Computed values

* WNbS<sub>4</sub> in P2/m: GFN1-xTB (tight binding) lowest q = 0 optical phonon frequency ν<sub>opt</sub> (minus sign if imaginary) -109.1 1/cm
* RbGeCl3 in P21/m, electrons: HSE06+SOC largest ratio of power factor to scattering time at room temperature 13 ×10¹⁰ W/(m K² s), largest ratio of power factor to scattering time at 600 K 41 ×10¹⁰ W/(m K² s), largest ratio of power factor to scattering time at 900 K 63 ×10¹⁰ W/(m K² s)
* In<sub>3</sub>AuO<sub>6</sub> in P-1, at 600 K: r²SCAN wavenumber below which vibrational modes carry 50% of the heat current 59 1/cm, wavenumber below which vibrational modes carry 90% of the heat current 196 1/cm
* NiRh<sub>2</sub>ScB in P4/mmm, Ru-for-Rh substitution (Ru<sub>Rh</sub>), 1 in 12: GGA-PBEsol substitution energy E<sub>sub</sub> 0.8 eV
* LiUI4Cl2 in C2: r²SCAN+rVV10 electron effective mass for density of states calculations 17 mₑ, effective DOS N<sub>c</sub> (T = 300 K) 1.7e+21 cm^-3, energy offset of the next same-spin conduction band 0.00 eV, effective mass (holes) 1.7 mₑ, hole density-of-states effective mass 3.5 mₑ, 300 K effective density of valence-band states N<sub>V</sub> 1.6e+20 cm^-3
* ordered LaTe<sub>0.25</sub>S<sub>0.75</sub> in P6<sub>3</sub>/mmc: r²SCAN+rVV10 modulus of rigidity 39.8 GPa, Young's modulus E 102 GPa, ν 0.28, mass density 5.93 g cm⁻³, K 78.6 GPa, elastic anisotropy (universal index) 0.79
* AmLiSe<sub>2</sub> in R-3m: r²SCAN Am 6d contribution to N(E<sub>F</sub>) in states per eV per Am atom 0.089, Am 5f contribution to N(E<sub>F</sub>) in states per eV per Am atom 1.76, Se 4p contribution to N(E<sub>F</sub>) in states per eV per Se atom 0.34
* InOs<sub>2</sub>Ta in Fm-3m: GGA-PBEsol lowest q = 0 optical phonon frequency ν<sub>opt</sub> (minus sign if imaginary) 132.4 1/cm
* ordered In<sub>0.25</sub>Ga<sub>0.75</sub>N in P3m1, native Ga interstitial (Ga<sub>i</sub>), in equilibrium with the phases into which the crystal would decompose: r²SCAN with HSE06 band edges (remark: further charges may be stable) formation energy in the +3 charge state with the Fermi level at the valence band maximum 1.90 eV, formation energy in the +2 charge state with the Fermi level at the valence band maximum 3.72 eV, formation energy in the +1 charge state with the Fermi level at the valence band maximum 5.14 eV
* RbC<sub>4</sub>N<sub>5</sub> in P2<sub>1</sub>/c, C vacancy defect (Vac<sub>C</sub>): HSE (+1/0) thermodynamic transition level above the valence band edge 0.94 eV, (+1/0) thermodynamic transition level below the conduction band edge 4.05 eV, (0/-1) thermodynamic transition level above the valence band edge 4.18 eV, (0/-1) thermodynamic transition level below the conduction band edge 0.81 eV
* Rb2ThF7 in C2/c: r²SCAN shortest F–F distance 1.99 Å, minimum Th–F interatomic distance 2.24 Å, minimum Rb–F interatomic distance 2.78 Å
* Al<sub>2</sub>Mg<sub>3</sub>P<sub>4</sub> in C2/c: mTASK median optical transition energy E<sub>med</sub> 6.293 eV
* MgGeN2 in Cm, Ge on N's site, site 2a at 0.2 0 0.09: HSE (remark: further charges may be stable) (+2/+1) thermodynamic transition level above the valence band edge 0.22 eV, (+2/+1) thermodynamic transition level below the conduction band edge 2.54 eV, (+1/0) thermodynamic transition level above the valence band edge 0.81 eV, (+1/0) thermodynamic transition level below the conduction band edge 1.94 eV, (0/-1) thermodynamic transition level above the valence band edge 1.96 eV, (0/-1) thermodynamic transition level below the conduction band edge 0.80 eV
* CuCs<sub>3</sub>Cl<sub>5</sub> in Ibam: r²SCAN+rVV10 shifted to the HSE06 gap calculated E<sub>onset</sub> − E<sub>g</sub> 0.05 eV, direct optical absorption onset E<sub>onset</sub> at 10 μm⁻¹ 3.57 eV, optical absorption coefficient for vertical transitions at a wavelength of 589 nm 0.00 per μm, ideal solar cell efficiency for a 0.5 μm thick absorber with direct absorption only 12.7 %
* C<sub>11</sub>H<sub>15</sub>Cl<sub>2</sub>NO<sub>6</sub> in P-1: r²SCAN+rVV10 N-site V<sub>zz</sub> -2.27 ×10²¹ V/m², quadrupole asymmetry parameter for nitrogen 0.85, modulus of the nitrogen nuclear quadrupole coupling e²Qq/h 1.12 MHz, max. NQR freq. (N) 1.08 MHz
* IrCr<sub>3</sub> in Pm-3n: RPBE mean atomic volume 13 Å3/atom [lab value: volume 12.85 Å³/atom (diffraction)]
* Hf<sub>2</sub>N<sub>2</sub>S in P-3m1, at 4 GPa: r²SCAN relative volume variation -2.089 %
* PuSr<sub>2</sub>Br<sub>6</sub> in C2/m: HSE calculated monolayer band gap 1.63 eV
* CdTe, F migration by the interstitial mechanism, zinc-blende, charge -1: CCSD(T) embedded in RPA+ (remark: this method missed its lab check) barrier to long-range migration in 3D 1.00 eV
* Nb<sub>4</sub>N<sub>5</sub> (001) [I4/m] grown on HgCdTe<sub>2</sub> (100) [P-4m2] [zincblende (110)]: r²SCAN+rVV10 shortest interatomic distance across the interface 2.77 Å, interfacial dipole energy -1.48 eV
* schafarzikite-type zinc antimonite, F-for-O substitution (F<sub>O</sub>), site 8h at 0.14 0.4 0: r²SCAN with HSE06 band edges (+1/0) thermodynamic transition level above the valence band edge 3.13 eV, (+1/0) thermodynamic transition level below the conduction band edge 0.49 eV, (0/-1) thermodynamic transition level above the valence band edge 3.33 eV, (0/-1) thermodynamic transition level below the conduction band edge 0.30 eV
* Cr8PaTiSn7As7O48 in C2: r²SCAN+U ΔH<sub>f</sub> -2.0 eV per atom
* MgWO<sub>4</sub> (magnesium tungsten oxide) in C2/m: r²SCANh ΔH<sub>f</sub> -2.6 eV per atom [lab value: MgWO4 (P2/c): formation enthalpy -366.3 kcal/mol (298 K)]
* Bi<sub>2</sub>TeS<sub>2</sub> in R3m, Sn-for-Bi substitution (Sn<sub>Bi</sub>), site 3a at 0 0 0.21: r²SCAN+rVV10 with HSE06 band edges zero-phonon line for hole capture in charge state -1 0.64 eV, relaxation energy for hole capture in charge state -1 0.33 eV, average phonon energy for hole capture in charge state -1 21 meV, Huang–Rhys factor S (lower bound, hole capture, q = -1) 15.8, classical barrier ΔE<sub>b</sub> for non-radiative hole capture in the -1 charge state 0.07 eV